crystal  space group  case  measured  functional  remark  result
FK3O4Ru  I4/mcm  -  -  r2SCAN  -  calculated E_gap 1.36 eV
CaTiF5  C2/c  -  -  r2SCAN+U  -  volume magnetization μ_0M 0.11 T
Hf3MoSi2  Cmmm  -  -  r2SCAN  -  frequency of the lowest Γ-point optical mode (negative values denote imaginary frequencies) 99.84 cm^-1
CaMg14O16Ti  Pmmm  -  -  r2SCAN+U  -  EFG V_zz (Ca) -3.49 ×10²¹ V/m²; EFG asymmetry parameter η at the Ca site 0.57; magnitude of e²qQ/h at the Ca site 3.44 MHz; highest Ca NQR frequency 0.713 MHz; EFG V_zz (Ti) 4.51 ×10²¹ V/m²; EFG asymmetry parameter η at the Ti site 0.85
GaSiSr2  P21/m  -  -  r2SCAN  -  reflectivity for light of wavelength 450 nm 43 %; reflectivity for light of wavelength 550 nm 40 %; reflectivity for light of wavelength 633 nm 45 %; reflectivity for light of wavelength 650 nm 43 %
CaMgRb2Sb2  P-4m2  -  -  PET-OMAD-S (machine-learned potential)  -  elastic stiffness constant C44 8.86 GPa; ν_H 0.259; longitudinal wave velocity of the polycrystalline aggregate 3.111 km/s; v_t (polycrystal) 1.774 km/s; θ_D from the mean sound velocity 177.5 K
Ni2In-type Co2Ge  -  -  -  r2SCAN  -  formation enthalpy 0.07 eV per atom
Mg7RuY3  P63/mmc  -  -  r2SCAN  -  Drude plasma frequency in the a direction 2.9 eV; plasma frequency ω_p along c 3.2 eV
CuNiI4  C2  -  -  r2SCAN+U+rVV10  -  atomic volume 32.6 Å³/atom
C2RbS6Sc  R-3  -  -  r2SCAN+D3(BJ)-ATM  doubtful  CBM effective mass 0.77 m₀
InTi2  P63/mmc  -  -  MS2  -  D(E) averaged from about 0.2 eV below to about 0.2 eV above E_F 1.232 states/eV per atom
OsSbSe  P21/c  -  -  r2SCAN  -  incompressibility 146 GPa
C11H17NO3  P1  uniaxial strain ∥ [001]: -1.5%  -  rVV10  doubtful  CBM effective mass 4.96 m₀
wurtzite AlSb  -  -  AlSb (F-43m): volume 28.86 Å³/atom (diffraction)  r2SCAN  -  atomic volume 29.5 Å³/atom
cubic NaO3Sb  Fd-3m  -  -  r2SCAN  -  average Bader charge of Na 0.90 e; average Bader charge of Sb 3.12 e; average Bader charge of O -1.34 e
F6TlU  Fm-3m  -  -  r2SCAN+U  -  electron DOS mass m_de 47 m₀; effective density of states for electrons at room temperature 8.1e+21 cm⁻³; ΔE to next CB (same spin) 0.00 eV; separation between E_c↑ and E_c↓ 0.06 eV; hole DOS mass m_dh 31 m₀; valence band effective density of states N_v at room temperature 4.2e+21 cm⁻³
C6H18Cl2N2O2  P-1  -  -  r2SCAN+rVV10  -  hole mass 16° off [101] 6.8 m₀; hole mass 9° off [10−1] 23 m₀
CdInSbS  R3m  electrons  -  r2SCAN with spin–orbit coupling  The undoped crystal's own electrons and holes change the coefficient by 10 μV/K or more up to 10¹⁹ per cm³ at 300 K, up to 10¹⁹ at 600 K and up to 10²⁰ at 900 K, and the second set's often at heavier doping and lower temperature too. Those values, of which some even have their sign reversed, hang on the gap, and on giving electrons and holes the same relaxation time. r2SCAN usually makes a gap too narrow. HSE06 gives these bands a gap of 0.04 eV  S at carrier concentration 1e+18 cm⁻³ and T = 900 K -3 uV/K; S at carrier concentration 1e+19 cm⁻³ and T = 900 K -27 uV/K; S at carrier concentration 1e+20 cm⁻³ and T = 900 K -86 uV/K
CuBe2GaSe4  I-42m  -  -  r2SCAN  -  electron DOS mass m_de 0.49 m₀; effective density of states for electrons at room temperature 8.6e+18 cm⁻³; gap to the next-higher conduction band 0.32 eV; hole effective mass m_h* 0.71 m₀; hole DOS mass m_dh 1.7 m₀; valence band effective density of states N_v at room temperature 5.4e+19 cm⁻³
full-Heusler Fe2MnSi  -  (110) biaxial strain, ε_∥ = +1.6%, ε_⊥ = 0  -  PBEsol+SOC  -  D(E) averaged from about 0.2 eV below to about 0.2 eV above E_F 1.014 states/eV per atom; maximum atom-resolved spin moment 2.489 Bohr magnetons; magnitude of the largest atomic orbital magnetic moment 0.014 Bohr magnetons
Ti5Ni4Ru  P4/mmm  -  -  r2SCAN  -  colour parameter L* 71; redness (a*) -2; CIELAB b* (+ yellow, − blue) -9; CIELAB chroma C* 9
Cr3Si  Pm-3n  (100) surface plane, outermost layer half a layer of Cr, subsurface Cr2Si  -  r2SCAN  -  E_surf 2.37 J/m2
Li5WO5  C2/m  -  -  r2SCAN+U  -  energy above the hull (EAH) 43 meV/atom; crystal density 4.71 g/cm³
MnNiSe2O8  P-3m1  -  -  PBEsol+U  not the ground state  net magnetic moment μ 0.58 μB/atom
Ca2GaMgN  P4/mmm  -  -  r2SCAN  -  Re ε_r at 633 nm wavelength 2.2; imaginary part of the relative permittivity at 633 nm 3.5
ordered Sr0.5Ca0.5Br  R-3m  +3% strain along the [1-100] axis, no transverse cell relaxation  -  r2SCAN  without LO-TO splitting  highest phonon wavenumber at q = 0 (without LO–TO splitting) 147 cm^-1
Zr2Pd2CuAuIn2  P-4m2  -  -  r2SCAN  -  energy width ΔE of the hyperbolic window 0.00 eV; absorptive part ε_2 of the interband dielectric function averaged from 800 to 2500 nm 25
MnRu4Ta3  P4/mmm  -  -  r2SCAN  -  atomic volume 15.3 Å³/atom
rutile O2Ti  P42/mnm  Al–H defect pair (Al_Ti–H_i)  -  HSE06  sensitive to the host's soft mode; shallow levels aren't counted  highest stable charge state q_max 1 e; most negative thermodynamically stable charge state -1 e
OZn  -  Si–vacancy defect pair (Si_Zn–v_Zn)  -  HSE06  -  (2+/+) CTL above the VBM 0.02 eV; (2+/+) CTL below the CBM 2.51 eV; (+/0) CTL above the VBM 0.52 eV; (+/0) CTL below the CBM 2.01 eV
Cu3PS2Se2  Pmn21  -  -  r2SCAN  -  vibrational free energy at 50 K 35 meV/atom; vibrational free energy at 100 K 32 meV/atom; vibrational free energy at 200 K 13 meV/atom; vibrational free energy at 298 K -16 meV/atom; vibrational free energy at 600 K -146 meV/atom; vibrational free energy at 1000 K -377 meV/atom
BrRhTe  P3m1  -  -  r2SCAN+rVV10  -  formation enthalpy -0.63 eV per atom